Simulation summary

tetragonal TaIr2Al (P4/mmm) by DFT (PBEsol) -> incompressibility 273 GPa
α-Mg3Sb2, pressure: 3 GPa by PET-OMAD-S (machine-learned potential) -> incompressibility 57 GPa [expt.: Mg3Sb2 (trigonal CaAl2Si2-type, P-3m1) at ambient pressure: bulk modulus 38 GPa (300 K, equation of state fit to powder XRD)]
cubic Ag3OI (Pm-3m) by MACE-MPA-0 (machine-learned potential) -> incompressibility 68 GPa
cubic Ta3NbC4 (Pm-3m) by PET-OMAD-S (machine-learned potential) -> incompressibility 299 GPa
cubic LaPd4Sb12 (Im-3) by DFT (r2SCAN) -> incompressibility 77 GPa
cubic Li8Se3S (Pm-3m) by DFT (PBEsol) -> incompressibility 37 GPa
K2NaSc3Zr2O10 (Cm) by r²SCAN+rVV10 -> incompressibility 78 GPa
cubic LaZn (Pm-3m), in the YZn lattice by DFT (PBEsol) -> incompressibility 89 GPa
Y2Au2In (P4/mbm) by DFT (r2SCAN) -> incompressibility 89 GPa
cristobalite-type BPO4 (I-4) by PET-OMAD-S (machine-learned potential) -> incompressibility 55 GPa [expt.: bulk modulus 56 GPa (powder, high-pressure X-ray diffraction)]
B1 BaS by DFT (PBEsol) -> incompressibility 47 GPa [expt.: bulk modulus 39.42 GPa (powder)]
hcp Cd by r²SCAN+rVV10 -> incompressibility 56 GPa [expt.: bulk modulus 46.74 GPa (hexagonal close-packed)]
perovskite SrFeO3 by r²SCAN+U -> incompressibility 165 GPa [expt.: bulk modulus 146 GPa]
tetragonal SrTiN2 (P4/nmm) by DFT (r2SCAN) -> incompressibility 131 GPa
α-NaFeO2-type KBiS2 by PET-OMAD-S (machine-learned potential) -> incompressibility 40 GPa
orthorhombic Lu2AsO2 (Ibam) by DFT (r2SCAN) -> incompressibility 77 GPa
CsCl-type LuAu by DFT (PBEsol) -> incompressibility 109 GPa
tetragonal RhPd4Zn5 (P4/mmm) by DFT (r2SCAN) -> incompressibility 168 GPa
cubic Cs2HgGeF6 (Fm-3m) by DFT (r2SCAN) -> incompressibility 21 GPa
monoclinic WOCl2 (C2/m) by r²SCAN+rVV10 -> incompressibility 58 GPa
NaCl-type MgSe by DFT (PBEsol) -> incompressibility 65 GPa [expt.: bulk modulus 62.8 GPa (powder, energy-dispersive X-ray diffraction under pressure)]
monoclinic NiGaO(PO4) (C2/m) by DFT (r2SCAN) -> incompressibility 97 GPa
monoclinic Re2O7 (C2/m) by r²SCAN+rVV10 -> incompressibility 35 GPa
orthorhombic Sr4V3O9 (Immm) by DFT (PBE) -> incompressibility 128 GPa